PET-OMat-S (machine-learned potential) predicts that monoclinic silver antimony disulfide [C2/c] has a volume of 24.5 Å³/atom. Experimentally, AgSbS2 (C2/c) has a volume of 23.17 Å³/atom (diffraction).

r²SCAN predicts that CaRh2O4 [Fd-3m] has a shear modulus of 29.9 GPa, a Young's modulus of 84.9 GPa, a Poisson ratio of 0.42, a density of 5.90 g/cm³, a hydrostatic bulk modulus of 175 GPa and a universal anisotropy index of 6.2.